Formula, Symmetry, System, measured, Functional, Remark, Result
Sn2YLa2, "P4/mbm, no. 127", -, -, DFT (r2SCAN), -, smallest tin–tin separation d_min 3.00 Å; nearest-neighbour bond length d(Y–Sn) 3.24 Å; nearest-neighbour bond length d(La–Sn) 3.31 Å
Co9Mg2La, "R-3m, no. 166", -, -, DFT (r2SCAN), -, magnetization 0.98 T; spin polarization at the Fermi level -64 %
FeOBr, "Pmmn, no. 59", -, -, r2SCAN+U+rVV10, -, exfoliation energy 16.0 meV/Å²; layer exfoliation energy (ΔE_exf) 34 meV per atom; monolayer ionization energy 6.89 eV; depth of the monolayer conduction band minimum below the vacuum level 5.21 eV
C11H13N2O2PS, "P-1, no. 2", -, -, r2SCAN+rVV10, -, E above hull 201 meV per atom; cohesive energy of the solid 4.80 eV atom⁻¹; density 1.53 g/cc
TiCrC, R3m, -, -, SevenNet-l3i5 (machine-learned potential), -, atomic volume 11 Å3/atom
WSeS, "P-3m1, no. 164", vanadium substitutional on W, -, r2SCAN+rVV10 with HSE06 band edges, -, trap level Et − Ev (−/0) 0.10 eV; trap depth Ec − Et (−/0) 1.29 eV
MnAcCsS4, "P21/m, no. 11", -, -, r2SCAN+rVV10, -, magnetization M 0.0 μB/atom
In2CuLa6, "P-62m, no. 189", -, -, DFT (r2SCAN), -, shear modulus 16.9 GPa; elastic modulus (E) 43.8 GPa; Poisson's coefficient ν 0.30; density 6.49 g/cc; K 35.4 GPa; Ranganathan–Ostoja-Starzewski anisotropy index 0.25
ZrO(SO4), Pnma, -, -, DFT (r2SCAN), -, S quadrupolar coupling constant CQ (absolute value) 1.74 MHz; highest zero-field quadrupole resonance frequency of the S nuclei 0.993 MHz
MnRbP2O7, "P21/c, no. 14", -, -, r2SCAN+U, -, CBM effective mass 1.60 m0
Au2Cu5Pd5, "C2/m, no. 12", -, -, DFT (r2SCAN), -, density of states at the Fermi level with spin-orbit coupling 0.39 per eV per atom
CuFe2Sr3O8, "Pmmm, no. 47", -, -, hybrid DFT (HSE06), -, calculated electronic band gap 0.0 eV
PbZrO3, Cm, -, -, hybrid DFT (HSE06), -, calculated electronic band gap 3.7 eV
PdIr9W2, "P4/mmm, no. 123", -, -, DFT (r2SCAN), -, CIELAB lightness 86; CIELAB a* -2; colour coordinate b* 2; CIELAB chroma C* 2
ZnMgS2, "I-42d, no. 122", at 2 GPa, -, TASK, -, calculated electronic band gap 4.9 eV
ZrSe3, "P21/m, no. 11", -, -, r2SCAN+rVV10, -, K0 38 GPa
Sr5P4, "Cmce, no. 64", -, -, r2SCAN+rVV10, -, pressure coefficient of the band gap dE_g/dP -44.5 meV/GPa; calculated slope of Eg versus the natural logarithm of volume 2.10 eV; calculated derivative of the smallest direct gap with respect to ln V 1.22 eV; K 47.3 GPa
m-VLaO4, -, -, bulk modulus 106 GPa (equation of state), DFT (r2SCAN), -, shear modulus 42.5 GPa; elastic modulus (E) 112 GPa; Poisson's coefficient ν 0.32; density 5.04 g/cc; K 105 GPa; Ranganathan–Ostoja-Starzewski anisotropy index 0.98
NaHf2As3O12, "R-3c, no. 167", -, -, DFT (r2SCAN), -, pressure coefficient of the band gap dE_g/dP 46.4 meV/GPa; calculated slope of Eg versus the natural logarithm of volume -3.86 eV; calculated derivative of the smallest direct gap with respect to ln V -3.86 eV; K 83.2 GPa
"glassy In2O3–ZnO (72.4 mol% In2O3, 27.6 mol% ZnO)", -, -, -, r2SCAN with HSE06's shift, a learned potential made the glass, index of refraction (n) for 633 nm light 2.167
6H-SiC(0001) contacted by Ni3Sb, -, -, -, r2SCAN with HSE06 band edges, this method failed its lab check, Schottky barrier height for electrons 1.08 eV; Schottky barrier height for holes 1.83 eV
Sb3Se2, "R-3m, no. 166", (10-14) facet, -, r2SCAN+rVV10, -, E_vac − EF 4.8 eV
VTaMgO2F8, "Cm, no. 8", -, -, HSE06+D3(BJ), -, lowest Γ-point phonon frequency excluding acoustic modes (imaginary reported as negative) 50.91 1/cm
Ba2TeSe, "P4/mmm, no. 123", -, -, r2SCAN+rVV10 shifted to the HSE06 gap, -, ordinary index no at 589 nm (E ⊥ c) 2.45; index of refraction for c-polarized light (589 nm) 2.44
Rb2Ga2As2O7, P-3m1, -, -, hybrid DFT (HSE06), -, calculated Eg (direct) 5.59 eV; calculated fundamental gap including spin–orbit effects 5.54 eV
rhombohedral alumina(11-23)/tetragonal Ba4As2O(001), -, -, -, r2SCAN+rVV10, -, work per unit area to separate the interface into two free surfaces 1.73 J m⁻²; minimum interfacial distance 2.39 Å; interfacial dipole energy 0.351 eV
Ti4MoCu3, P4mm, -, -, DFT (r2SCAN), -, lowest Γ-point phonon frequency excluding acoustic modes (imaginary reported as negative) 69.41 1/cm
amorphous As23Sb6Te71, -, -, -, a learned potential, -, density 5.693 g/cc; atomic number density 29.778 atoms/nm³; mean coordination number ⟨r⟩ 2.667
RhRu2La6, "C2/m, no. 12", -, -, DFT (r2SCAN), -, logarithmic derivative of the magnetic moment with respect to volume 6.04; K 18.1 GPa
Bi2O2S, I4/mmm, -, -, r2SCAN + SOC, "The undoped crystal's own electrons and holes change the coefficient by 10 μV/K or more up to 10¹⁹ per cm³ at 900 K, and the second set's often at heavier doping and lower temperature too. Those values hang on the gap, and on giving electrons and holes the same relaxation time. r2SCAN usually makes a gap too narrow. HSE06 gives these bands a gap of 1.27 eV", a-axis electrical conductivity per relaxation time σ/τ of the undoped material at 600 K 0.0030 ×10¹⁸ per Ω m s; a-axis electrical conductivity per relaxation time σ/τ of the undoped material at 900 K 0.10 ×10¹⁸ per Ω m s; undoped electrical conductivity over relaxation time along the c axis at 600 K 0.00088 ×10¹⁸ per Ω m s; undoped electrical conductivity over relaxation time along the c axis at 900 K 0.027 ×10¹⁸ per Ω m s
YAl(BO3)2, R-3, -, -, DFT (r2SCAN), -, atomic volume 10 Å3/atom
Al3RhScY2Si2, "Amm2, no. 38", -, -, DFT (r2SCAN), -, Y 4d orbital occupancy per atom 2.2; band center ε_4d − EF of occupied Y states -2.76 eV; Sc 3d orbital occupancy per atom 1.8; band center ε_3d − EF of occupied Sc states -2.20 eV; Rh 4d orbital occupancy per atom 8.4; band center ε_4d − EF of occupied Rh states -3.05 eV